Simulation summary

According to HSE06 hybrid DFT, Rh4CuIn3 (P4/mmm) has a calculated bandgap of 0.00 eV.

At the DD-RSH-CAM level, barium indium oxide (I4̄2m) shows a calculated bandgap of 4.25 eV. In the lab, Ba2In2O5 (Ima2) shows an optical gap of 2.94 eV (at an unstated temperature, by diffuse reflectance spectroscopy, on a polycrystal).

According to r2SCAN meta-GGA, NaSb3F10 (P63) has a maximum polar LO phonon wavenumber of 600 cm^-1.

At the r2SCAN meta-GGA level, Ti6CoSn2 (P-62m) shows a C11 of 195 GPa, a C12 of 87.3 GPa, a C13 of 77.6 GPa, a C33 of 192 GPa and a C44 of 78.8 GPa.

At the r2SCAN+rVV10 level, Pd_Rh in Mg₅RhAg (P4/mmm) (1 in 4) shows a near-Fermi-level density of states (DOS, window half-width ≈ 0.4 eV) of 0.393 states/eV per atom.

According to HSE06+SOC, the Ge/ZnCdS (Zn fraction 0.5) heterojunction, pseudomorphic on Ge(110) has a ΔE_v (first layer relative to the second layer) of 2.03 eV, a calculated bandgap of the first layer of 0.716 eV and a calculated bandgap of the second layer of 2.54 eV.

According to r2SCAN meta-GGA, TlAgS (Pnma) has a S NQCC (absolute value) of 8.66 MHz and a highest-frequency S NQR line of 4.39 MHz.

According to r2SCAN meta-GGA, MgPdAg₁₄ (Amm2) has a N_4d(E_F) of Pd in states/(eV·Pd atom) of 0.15 and a N_4d(E_F) of Ag in states/(eV·Ag atom) of 0.029.

At the HSE06 hybrid DFT level, SrNiCo₂F₈ (P2/m) shows a maximum absolute local magnetic moment on Co (atomic-sphere integration) of 2.64 Bohr magnetons and a maximum absolute local magnetic moment on Ni (atomic-sphere integration) of 1.76 Bohr magnetons.

At the r2SCAN with HSE06 band edges level, Sm_Sr in strontium tin oxide (Imma) (in the growth that favours it most) (remark: further charges may be stable; The perfect crystal gains by a distortion that a defect or a carrier set off in another calculation, so it is probably unstable at 0 K, and these numbers are for the undistorted form) shows a formation energy for E_F in the middle of the band gap of -0.95 eV.

According to r2SCAN meta-GGA, Cu₂BeSnSe₄ (I4̄) has a zz component of the Se electric-field-gradient tensor in its principal axis system of 25.3 ×10²¹ V/m² and an asymmetry parameter of the electric field gradient at Se of 0.23.

According to r2SCAN meta-GGA, LiSr₂NH₂ (Pnma) has a V/N of 16.8 A^3/atom.

According to RPA+ on HSE06's orbitals, Wᵢ diffusion in rhombohedral lanthanum aluminium oxide (2+ charge state, unpaired electrons: 2) (remark: If the spin changes on the way, to 0 unpaired electrons, the barrier in r2SCAN could be as low as 1.05 eV, or lower if opposite spins part; If the spin changes on the way, to 0 unpaired electrons, the barrier in HSE06 could be as low as 1.02 eV, or lower if opposite spins part; this method missed its lab check) has an E_m along [1 2 1̄] of 1.68 eV.

According to vdW-DF-cx, GaSe (Pnnm) has a ρ of 5.51 g/cm^3 and a signed distance to the hull of all other phases (positive above) of 80 meV atom⁻¹. Measurements on GaSe (hexagonal, layered) find a density of 5.03 g/cm³.

According to r2SCAN+rVV10 with HSE06 band edges, Mg_La in SrLaAgSe₂S (Cmcm) (remark: further charges may be stable) has a number of unpaired electrons in the 0 charge state of 1 and a number of unpaired electrons in the -1 charge state of 0.00.

At the HSE06+SOC level, n-type carriers in Ruddlesden–Popper Ba₃Sn₂O₇ shows a thermoelectric power at 300 K and a carrier density of 1e+18 cm⁻³ of -368 μV K⁻¹, a thermoelectric power at 300 K and a carrier density of 1e+19 cm⁻³ of -182 μV K⁻¹ and a thermoelectric power at 300 K and a carrier density of 1e+20 cm⁻³ of -56 μV K⁻¹.

According to mBEEF, IrRuCu₂Al₄ (Cmm2) has a ΔE_f of -0.70 eV/atom.

At the r2SCAN meta-GGA level, Ca₂ZrS₄ (Pbam) shows a mean on-site interatomic force constant (IFC) for Ca of 82 N/m, a mean on-site interatomic force constant (IFC) for Zr of 150 N/m and a mean on-site interatomic force constant (IFC) for S of 108 N/m.

According to r2SCAN+rVV10, Zr₂TaGe₂(111) surface (P4/mbm) has a specific surface energy of 2.33 J/m^2.

According to optB88-vdW, AgCu₈ (I4/mmm) (+2.4% biaxial strain in the (001) plane) (remark: doubtful: the k-mesh, or the interpolation on it, may be too coarse) has a near-Fermi-level density of states (DOS, window half-width ≈ 0.2 eV) of 0.287 states/eV per atom.

According to r2SCAN meta-GGA, KYHP3O10 (P-1) has a P 3p PDOS per atom integrated over occupied states of 1.1, an occupied P 3p band centre relative to the VBM of -5.28 eV, an O 2p PDOS per atom integrated over occupied states of 5.0 and an occupied O 2p band centre relative to the VBM of -2.69 eV.

According to r2SCAN+U+rVV10, BaMnGe2Cl8 (P-1) has a calculated bandgap of 3.12 eV.

At the r2SCAN+rVV10 level, AlGeTe (R-3m) shows a static dielectric constant of 10.2.

According to r2SCAN meta-GGA, TaMo₅ (C2/m) has a zz component of the Ta electric-field-gradient tensor in its principal axis system of -3.13 ×10²¹ V/m², an asymmetry parameter of the electric field gradient at Ta of 0.60, a Ta NQCC (absolute value) of 240 MHz and a highest-frequency Ta NQR line of 49.5 MHz.